First-principles data

Within r²SCAN, La2ScAlO6 (space group P21/c, no. 14) is found to have a vibrational entropy (50 K) of 12 J/(mol K), a vibrational entropy (100 K) of 48 J/(mol K), a vibrational entropy (200 K) of 128 J/(mol K), a vibrational entropy (298 K) of 198 J/(mol K), a vibrational entropy (600 K) of 349 J/(mol K) and a vibrational entropy (1000 K) of 471 J/(mol K).
Mn2C (space group Pnnm) was studied in r²SCAN, where its vibrational entropy (50 K) equals 2.4 J/(mol K), its vibrational entropy (100 K) equals 13.2 J/(mol K), its vibrational entropy (200 K) equals 38.4 J/(mol K), its vibrational entropy (298 K) equals 59.4 J/(mol K), its vibrational entropy (600 K) equals 105.0 J/(mol K) and its vibrational entropy (1000 K) equals 141.6 J/(mol K).
La2(C3H2O6)3·6H2O (space group R32, no. 155) was studied in r2SCAN+rVV10, where its vibrational entropy (50 K) equals 74 J/(mol K), its vibrational entropy (100 K) equals 212 J/(mol K), its vibrational entropy (200 K) equals 477 J/(mol K), its vibrational entropy (298 K) equals 700 J/(mol K), its vibrational entropy (600 K) equals 1251 J/(mol K) and its vibrational entropy (1000 K) equals 1770 J/(mol K).
Within r²SCAN, Rb2Li2GeO4 (space group P-1, no. 2) is found to have a vibrational entropy (50 K) of 27.9 J/(mol K), a vibrational entropy (100 K) of 73.8 J/(mol K), a vibrational entropy (200 K) of 153.9 J/(mol K), a vibrational entropy (298 K) of 218.7 J/(mol K), a vibrational entropy (600 K) of 354.6 J/(mol K) and a vibrational entropy (1000 K) of 464.4 J/(mol K).
Within r²SCAN, Sm3Sb5O12 (space group I-43m) is found to have a vibrational entropy (50 K) of 46 J/(mol K), a vibrational entropy (100 K) of 146 J/(mol K), a vibrational entropy (200 K) of 334 J/(mol K), a vibrational entropy (298 K) of 484 J/(mol K), a vibrational entropy (600 K) of 794 J/(mol K) and a vibrational entropy (1000 K) of 1038 J/(mol K).
WTe2 (space group R3m, no. 160) was studied in r2SCAN+rVV10, where its vibrational entropy (50 K) equals 14.4 J/(mol K), its vibrational entropy (100 K) equals 41.4 J/(mol K), its vibrational entropy (200 K) equals 83.7 J/(mol K), its vibrational entropy (298 K) equals 111.3 J/(mol K), its vibrational entropy (600 K) equals 162.3 J/(mol K) and its vibrational entropy (1000 K) equals 200.4 J/(mol K). Experimentally, WTe2 (Pmn21) has a standard entropy of 132.7 J/(mol K) (298.15 K, adiabatic calorimetry).
La2CuFeO6 (space group R-3, no. 148) was studied in r2SCAN+U, where its vibrational entropy (50 K) equals 16 J/(mol K), its vibrational entropy (100 K) equals 58 J/(mol K), its vibrational entropy (200 K) equals 149 J/(mol K), its vibrational entropy (298 K) equals 224 J/(mol K), its vibrational entropy (600 K) equals 380 J/(mol K) and its vibrational entropy (1000 K) equals 503 J/(mol K).
Cu2ZnSiSe4 (space group I-42m) was studied in r²SCAN, where its vibrational entropy (50 K) equals 36.0 J/(mol K), its vibrational entropy (100 K) equals 101.6 J/(mol K), its vibrational entropy (200 K) equals 206.4 J/(mol K), its vibrational entropy (298 K) equals 277.6 J/(mol K), its vibrational entropy (600 K) equals 412.0 J/(mol K) and its vibrational entropy (1000 K) equals 512.8 J/(mol K).
Within r²SCAN, Lu2SiO5 (space group P21/c, no. 14) is found to have a vibrational entropy (50 K) of 11.2 J/(mol K), a vibrational entropy (100 K) of 40.0 J/(mol K), a vibrational entropy (200 K) of 100.0 J/(mol K), a vibrational entropy (298 K) of 151.2 J/(mol K), a vibrational entropy (600 K) of 265.6 J/(mol K) and a vibrational entropy (1000 K) of 361.6 J/(mol K).
orthorhombic-I HfO2 (space group Pbca) was studied in r²SCAN, where its vibrational entropy (50 K) equals 3.0 J/(mol K), its vibrational entropy (100 K) equals 12.9 J/(mol K), its vibrational entropy (200 K) equals 35.4 J/(mol K), its vibrational entropy (298 K) equals 55.5 J/(mol K), its vibrational entropy (600 K) equals 100.2 J/(mol K) and its vibrational entropy (1000 K) equals 136.5 J/(mol K). Experimentally, HfO2 (phase not stated) has a standard entropy of 59.3 J/(mol K) (298 K).
Within r²SCAN, K2SrNb6Cl18 (space group R-3) is found to have a vibrational entropy (50 K) of 108 J/(mol K), a vibrational entropy (100 K) of 308 J/(mol K), a vibrational entropy (200 K) of 648 J/(mol K), a vibrational entropy (298 K) of 886 J/(mol K), a vibrational entropy (600 K) of 1336 J/(mol K) and a vibrational entropy (1000 K) of 1677 J/(mol K).
Ca3Al2Ge3O12 garnet was studied in r²SCAN, where its vibrational entropy (50 K) equals 8 J/(mol K), its vibrational entropy (100 K) equals 52 J/(mol K), its vibrational entropy (200 K) equals 182 J/(mol K), its vibrational entropy (298 K) equals 308 J/(mol K), its vibrational entropy (600 K) equals 596 J/(mol K) and its vibrational entropy (1000 K) equals 836 J/(mol K).
Mn3RhS6 (space group R-3, no. 148) was studied in r²SCAN, where its vibrational entropy (50 K) equals 22 J/(mol K), its vibrational entropy (100 K) equals 81 J/(mol K), its vibrational entropy (200 K) equals 198 J/(mol K), its vibrational entropy (298 K) equals 284 J/(mol K), its vibrational entropy (600 K) equals 449 J/(mol K) and its vibrational entropy (1000 K) equals 575 J/(mol K).
Within r²SCAN, Ca2HfSnO6 (space group P21/c, no. 14) is found to have a vibrational entropy (50 K) of 10 J/(mol K), a vibrational entropy (100 K) of 46 J/(mol K), a vibrational entropy (200 K) of 131 J/(mol K), a vibrational entropy (298 K) of 203 J/(mol K), a vibrational entropy (600 K) of 355 J/(mol K) and a vibrational entropy (1000 K) of 478 J/(mol K).
Sr4N2S (space group Cmcm, no. 63) was studied in r²SCAN, where its vibrational entropy (50 K) equals 24.5 J/(mol K), its vibrational entropy (100 K) equals 78.4 J/(mol K), its vibrational entropy (200 K) equals 167.3 J/(mol K), its vibrational entropy (298 K) equals 228.9 J/(mol K), its vibrational entropy (600 K) equals 345.8 J/(mol K) and its vibrational entropy (1000 K) equals 434.0 J/(mol K).
SrMnPtO6 (space group P312) was studied in r²SCAN, where its vibrational entropy (50 K) equals 15.3 J/(mol K), its vibrational entropy (100 K) equals 48.6 J/(mol K), its vibrational entropy (200 K) equals 117.9 J/(mol K), its vibrational entropy (298 K) equals 178.2 J/(mol K), its vibrational entropy (600 K) equals 312.3 J/(mol K) and its vibrational entropy (1000 K) equals 421.2 J/(mol K).